At the HSE06 level, tetragonal CsN3 [I4/mcm] shows a bulk modulus in HSE06 of 15 GPa, a shear modulus in HSE06 of 7 GPa and a Young's modulus in HSE06 of 18 GPa. In the lab, it shows a bulk modulus of 18 GPa. At the r²SCAN level, hexagonal BaGe4Mg [P6/mmm] shows a volume of 23.4 Å³/atom. At the r²SCAN level, ThCoAsN [P4/nmm] shows a density of 9.23 g/cm³, an energy above competing phases of -68 meV/atom, a cohesive energy of 5.81 eV/atom and a states at Fermi level of 0.25 per eV per atom. According to PBEsol, SrCaZnN2 [Cmcm] has a mean distance from Sr to its 5 nearest neighbours of 2.610 Å. According to r2SCAN+rVV10, rhombohedral Cl6GeMgRb2 [R-3] has a volume of 26.4 Å³/atom. At the VASP (PBEsol with hybrid band edges) level, WSe2–WS2 alloy (5% WS2) doped with Ta to 10^20.61 cm⁻³ and grown at 1100 °C at anion share 0.8 (remark: an upper limit) shows a log10 of the compensating charge per cm³ of 12. According to PBEsol, trigonal HfN2Ta [P-3m1] has a formation energy of -1.26 eV/atom. At the r2SCAN+D4 level, cubic Ga4N3P [P-43m] shows a volume of 13.3 Å³/atom. According to LDA, the (100) surface of orthorhombic CaMnO3 (10.6 Å film) (remark: not the ground state) has a surface electron affinity of 5.31 eV. According to r²SCAN, tetragonal Ga2Mo [I4/mmm] has a density of 8.56 g/cm³, a cohesive energy of 3.68 eV/atom and a states at Fermi level of 0.68 per eV per atom. At the r2SCAN+U level, triclinic O6Sr2TaTi [P-1] shows a volume of 12.7 Å³/atom. According to r2SCAN+U, orthorhombic CrO4Tl3 [Fmm2] has a computed band gap of 0.00 eV. According to PET-MAD-S 1.6 (machine-learned potential), 1T-PdTe2 has a volume of 25.3 Å³/atom. Experiment gives it a volume of 23.90 Å³/atom (113 K, diffraction). At the r2SCAN+U level, orthorhombic CMnO3 [Pnma] shows a largest atomic moment of 4.31 μB, a magnetisation of 0.00 T and a lead of parallel spins over the best other order of -14 meV per magnetic atom. In experiments on CMnO3 (calcite, R-3c), the ordered moment is 5 μB (for Mn). According to PBEsol, rhombohedral ordered Cd0.5Zn0.5Te [R3m] has a lattice constant a of 4.432 Å, a lattice constant c of 21.87 Å, a density of 5.797 g/cm³ and a mean distance to the nearest neighbour of 2.677 Å. According to HSE06@PBE, antifluorite Na2Se [Fm-3m] (+2% biaxial strain in the (110) plane) has a computed smallest direct gap of 2.785 eV.